compound & space group & case & method & remark & result \\
\hline
CsCoNpS$_{3}$ (cesium cobalt neptunium sulfide) & Cmcm & - & HSE06 & HSE06's gap comes out well under the semilocal one, so its electrons may have settled in another state & calculated band-gap energy 0.00 eV \\
TlSr2Al2F11 & I4/mmm & - & r2SCAN & - & mean atomic volume 14.3 Å^3/atom \\
Sr$_{3}$Al$_{2}$O$_{6}$ (strontium aluminum oxide) & I4/mmm & - & an estimate of Ce³⁺'s light (PBEsol ΔSCF and a learned potential's force constants, scaled to measurement) & - & estimated Ce³⁺ 5d→4f emission energy 1.64 eV \\
Y3Ru2Ga4 & C2/m & - & r2SCAN & - & 450 nm reflectance 48 %; 550 nm reflectance 50 %; 633 nm reflectance 52 %; 650 nm reflectance 52 % \\
NbWIrO$_{9}$ (niobium tungsten iridium oxide) & P3m1 & - & HSE06 & - & mean atomic volume 13.6 Å^3/atom \\
PtN$_{2}$S$_{2}$ & C2/m & - & r2SCAN+rVV10 & without LO-TO splitting & highest phonon wavenumber at q = 0 (without LO–TO splitting) 2400 cm^-1 \\
Sr$_{2}$YGaCr$_{2}$O$_{7}$ & Ima2 & - & r2SCAN+U & - & hole effective mass along [100] 0.56 m0; hole effective mass along b 11 m0; c-axis hole effective mass 11 m0 \\
CsK$_{3}$H$_{4}$ (cesium potassium hydride) & I4/mmm & under 4.5 GPa pressure & DD-r2SCANH & - & calculated band-gap energy 4.83 eV \\
intermetallic PtAg$_{4}$ & I4/m & - & r2SCAN & - & v$_{F}$ (rms) 10.32 10⁵ m/s; plasma frequency along the a axis 6.70 eV; plasma frequency along the b axis 6.70 eV; plasma frequency ω$_{p}$ along c 6.39 eV \\
Mg2CdO3 & P-3m1 & O vacancy, site 2d at 1/3 2/3 0.81 & r2SCAN with HSE06 band edges & further charges may be stable & double donor level (2+/+) above E$_{v}$ 2.08 eV; double donor level (2+/+) below E$_{c}$ 1.57 eV; donor level (+/0) above E$_{v}$ 2.39 eV; donor level (+/0) below E$_{c}$ 1.26 eV \\
KLiN2H4S2O6 & P21 & - & r2SCAN & - & C$_{46}$ -1.7 GPa \\
Ti2Ir3In & P4/mmm & - & r2SCAN & - & G-modulus 89.8 GPa; modulus of elasticity in tension 236 GPa; Poisson's ratio σ 0.31; crystal density 14 g/cm3; B 212 GPa; universal anisotropy index A^U 0.21 \\
Mn$_{3}$AlC (manganese aluminum carbide) & Pm$\bar{3}$m & - & r2SCAN & - & manganese 3d occupation number per atom 5.6; occupied Mn 3d band centre relative to E$_{F}$ -2.91 eV; aluminum 3p occupation number per atom 2.6; occupied Al 3p band centre relative to E$_{F}$ -3.33 eV; carbon 2p occupation number per atom 3.6; occupied C 2p band centre relative to E$_{F}$ -4.91 eV \\
ZnAlAsS & R3m & electrons & r2SCAN+SOC & - & maximum power factor divided by relaxation time at 300 K 2.5 ×10¹⁰ W/(m K² s); maximum power factor divided by relaxation time at 600 K 11 ×10¹⁰ W/(m K² s); maximum power factor divided by relaxation time at 900 K 27 ×10¹⁰ W/(m K² s) \\
CdIn2F4 & I4/mmm & - & r2SCAN & - & r2SCAN electronic dielectric constant 4.02 \\
intermetallic Nb$_{3}$CuAu$_{2}$Zn$_{6}$ & Cmmm & under uniaxial strain of -3.6% in the [010] direction & HSE06 & - & mean density of states in a window of roughly ±0.4 eV centred on E$_{F}$ 0.335 states/eV per atom; uniaxial stress (tension positive) -2.599 GPa \\
Fm$\bar{3}$m BaS(100) with an I4/mcm SrS$_{2}$(001) overlayer & - & - & r2SCAN+rVV10 with HSE06 band edges & - & valence band offset E$_{v}$(film) − E$_{v}$(substrate) -0.862 eV; conduction band offset E$_{c}$(film) − E$_{c}$(substrate) -1.55 eV \\
Ag$_{2}$MgP$_{2}$S$_{6}$ & C2/c & T/K = 300 & r2SCAN+rVV10 & - & lattice contribution to the thermal conductivity 1.4 W/m·K; monoisotopic lattice thermal conductivity 1.4 W/m·K; lattice thermal conductivity at a grain size of 100 nm 1.1 W/m·K; lattice component of thermal diffusivity 0.83 mm²/s; constant-volume volumetric heat capacity ρc_v 1.72 MJ/(m³ K); heat-capacity-weighted anharmonic phonon linewidth as a percentage of frequency 6.2 \\
CsReF$_{6}$ (cesium rhenium fluoride) & R$\bar{3}$ & - & r2SCAN & - & closest Re–F contact distance 1.89 angstrom; closest Cs–F contact distance 3.12 angstrom \\
Eu$_{2}$TeI$_{2}$ & P$\bar{3}$m1 & - & HSE06 & - & calculated band-gap energy 1.88 eV \\
Mn2Fe3Ge & P63/mmc & (10-10) surface & r2SCAN & - & γ$_{surf}$ 1.73 J/m² \\
CaYCuTe$_{2}$Se & Cmcm & - & r2SCAN+rVV10 & - & principal EFG component V$_{zz}$ at the Cu site -0.25 ×10²¹ V/m²; η of the EFG at Cu 0.38; modulus of the copper nuclear quadrupole coupling e²Qq/h 1.33 MHz; highest Cu NQR frequency 0.682 MHz; principal EFG component V$_{zz}$ at the Te site 13.0 ×10²¹ V/m²; η of the EFG at Te 0.29 \\
Nb5Ru6Pt & Immm & (001) surface, 12.7 Å film & r2SCAN & - & γ$_{surf}$ 2.64 J/m² \\
ScTaP2 & I41/amd & - & PET-OMAD-S (machine-learned potential) & - & E$_{form}$ -1.09 eV per atom \\
intermetallic La$_{2}$Mg$_{2}$Zn$_{15}$ & R$\bar{3}$m & - & r2SCAN & - & unscreened Drude plasma frequency ħω_p 3.91 eV; minimum unscreened plasma energy over polarizations 3.80 eV; lowest bulk plasmon energy 12.24 eV; −Re(ε)/Im(ε) at a wavelength of 633 nm 0.31; solar absorptance at zero transmittance 31 %; luminous transmittance of a 10 nm thick film 13 % \\
α-Hf(HPO$_{4}$)$_{2}$·H$_{2}$O & - & Cl atom occupying an O lattice site (ClO), Wyckoff 4e, x = 0.27, y = 0.72, z = 0.77 & HSE06 & - & transition level (+/-) above E$_{v}$ 4.45 eV; transition level (+/-) below E$_{c}$ 3.22 eV \\
a-Ti–B (70 at.% Ti and 30 at.% B) & - & - & r2SCAN & a learned potential made the glass; this method failed its lab check & κ$_{total}$(100 K) 1.67 W/m·K; κ$_{total}$(150 K) 2.38 W/m·K; κ$_{total}$(200 K) 3.02 W/m·K; κ$_{total}$(250 K) 3.63 W/m·K; κ$_{total}$(400 K) 5.42 W/m·K; κ$_{total}$(500 K) 6.64 W/m·K \\
intermetallic Sr$_{4}$CoAg$_{3}$ & R$\bar{3}$m & - & r2SCAN & not the ground state & elastic stiffness constant C$_{13}$ 20.11 GPa; elastic stiffness constant C$_{33}$ 49.62 GPa; elastic stiffness constant C$_{44}$ 14.45 GPa; largest atomic spin magnetic moment 1.981 Bohr magnetons; Poisson's ratio (Hill) 0.292; longitudinal sound velocity v$_{l}$ (polycrystalline) 3.079 km s⁻¹ \\
Cu$_{2}$ZrAs$_{2}$ (copper zirconium arsenide) & P$\bar{3}$m1 & - & PET-OMAD-S (machine-learned potential) & - & E$_{form}$ -0.48 eV per atom \\
CuZn$_{2}$AlTe$_{4}$ (copper zinc aluminum telluride) & I$\bar{4}$2m & - & Boltzmann equation in r2SCAN & - & fraction of the phonon thermal conductivity carried by interband tunneling at 300 K (r2SCAN BTE) 0.91 %; κ$_{L}$,max/κ$_{L}$,min at 300 K (r2SCAN, BTE) 1.01; worst-direction phonon thermal conductivity k$_{ph}$ at 300 K (Boltzmann transport, r2SCAN) 11.17 W/m·K; mean phonon Γ/ω at 300 K (r2SCAN BTE) 1.04 %; directionally averaged lattice thermal conductivity κ$_{L}$ at 300 K from the r2SCAN phonon BTE 11.24 W/m·K; direction-averaged κ$_{L}$ (r2SCAN, 300 K, 20 nm grains) 2.17 W/m·K \\
LaCrOS$_{2}$ & Pnma & - & r2SCAN & - & E_above_hull 0.0 meV atom⁻¹; E$_{coh}$ 5.52 eV per atom; crystal density 5.09 g/cm3 \\
Hf$_{2}$C (hafnium carbide) & R$\bar{3}$m & - & r2SCAN & - & calculated band-gap energy 0.00 eV \\